DFT results

crystal; symmetry; system; theory; result; experiment
AgScTe2; P-3m1, #164; -; r2SCAN+rVV10; "vibrational entropy (50 K) 33.2 J/(mol K); vibrational entropy (100 K) 79.2 J/(mol K); vibrational entropy (200 K) 140.4 J/(mol K); vibrational entropy (298 K) 178.4 J/(mol K); vibrational entropy (600 K) 247.2 J/(mol K); vibrational entropy (1000 K) 298.0 J/(mol K)"; -
La2Cu2O2TeS; P4mm; -; r2SCAN; "vibrational entropy (50 K) 40.0 J/(mol K); vibrational entropy (100 K) 105.6 J/(mol K); vibrational entropy (200 K) 206.4 J/(mol K); vibrational entropy (298 K) 276.0 J/(mol K); vibrational entropy (600 K) 408.8 J/(mol K); vibrational entropy (1000 K) 509.6 J/(mol K)"; -
La2CuRhO6; P21/c; -; r2SCAN; "energy above hull 0.0 meV/atom; cohesive energy 5.75 eV/atom; states at Fermi level 0.03 per eV per atom; unenhanced Sommerfeld coefficient 0.8 mJ/(mol K²); density 7.34 g/cm³"; -
Ca8Bi5S; I-4, #82; -; r2SCAN+rVV10; "energy above hull 45 meV/atom; cohesive energy 3.60 eV/atom; states at Fermi level 0.45 per eV per atom; unenhanced Sommerfeld coefficient 14.7 mJ/(mol K²); density 5.48 g/cm³; formation energy with spin-orbit coupling -1.202 eV/atom"; -
La2Rh3IrP4; P-4m2, #115; -; r2SCAN; "energy above hull 25 meV/atom; cohesive energy 5.68 eV/atom; states at Fermi level 0.49 per eV per atom; unenhanced Sommerfeld coefficient 11.5 mJ/(mol K²); density 8.86 g/cm³; formation energy with spin-orbit coupling -1.195 eV/atom"; -
AgZnGa; P3m1, #156; -; r2SCAN; "energy above hull 70 meV/atom; cohesive energy 2.36 eV/atom; states at Fermi level 0.30 per eV per atom; unenhanced Sommerfeld coefficient 2.10 mJ/(mol K²); density 8.28 g/cm³"; -
Mn2P; I4/mcm, #140; +2.4% shear deformation between [001] and [110]; PBEsol+DMFT; electronic heat capacity coefficient γ 15.375 mJ/(mol K²); unstrained Mn2P (P-62m): Sommerfeld coefficient 23.7 mJ/(mol K²) (by adiabatic calorimetry)
Mn3CoAl4; P4/mmm, #123; -; r2SCAN; "energy above hull 10 meV/atom; cohesive energy 3.97 eV/atom; states at Fermi level 0.36 per eV per atom; unenhanced Sommerfeld coefficient 6.88 mJ/(mol K²); density 5.21 g/cm³"; -
MgLaYAl; F-43m, #216; -; PET-OMAD-S (machine-learned potential); "lowest optical phonon at the zone centre (negative if imaginary) 132.6 cm⁻¹; mean linear thermal expansion coefficient at 300 K 13.23 10⁻⁶/K; mean Grüneisen parameter at 300 K 1.229; heat capacity at constant pressure at 300 K 96.48 J/(mol K); entropy at 298.15 K 149.60 J/(mol K)"; -
Fe4Ni3PtSi16; P4/mmm; -; r2SCAN, quasi-harmonic to first order, at constant pressure, with the electrons' part, if any; heat capacity at constant pressure at 300 K by r2SCAN 526 J/(mol K); -
CaY6Se8; Fm-3m; -; r2SCAN+rVV10; "energy above hull 14 meV/atom; cohesive energy 5.48 eV/atom; states at Fermi level 0.24 per eV per atom; unenhanced Sommerfeld coefficient 8.5 mJ/(mol K²); density 5.32 g/cm³"; -
NaCl-type YS; -; -; PET-OMAD-S (machine-learned potential); "mean linear thermal expansion coefficient at 300 K 11.68 10⁻⁶/K; mean Grüneisen parameter at 300 K 1.812; heat capacity at constant pressure at 300 K 46.44 J/(mol K); entropy at 298.15 K 58.60 J/(mol K)"; -